lithium neodymium carbide (Li₅Nd₃C₂) (P4/mmm) / r2SCAN+rVV10 / energy above the convex hull of competing phases 36 meV/atom / D(E_F) 0.62 per eV per atom
Sr-Mg-Ga compound SrMgGa₃ (I4̄m2) / r2SCAN meta-GGA / cell volume per atom 22.0 Å3/atom
alpha-GaPO₄ / GGA-PBE / electron effective mass 0.52 m_0
zinc blende AlSb, -1.5% equibiaxial strain in (110) / GGA-PBEsol / VRH shear modulus G 29.26 GPa / Hill-averaged Young's modulus 75.22 GPa / energy relative to the unstrained structure 4.409 meV/atom / mean in-plane stress (negative in compression) -1.655 GPa / Poisson's ratio (Hill) 0.285; vs measured: unstrained AlSb (F-43m): shear modulus 33 GPa (polycrystal, 298 K), Poisson's ratio 0.268 (isotropic average of measured elastic constants); unstrained AlSb (zincblende, F-43m): Young's modulus 79.4 GPa (isotropic polycrystal average)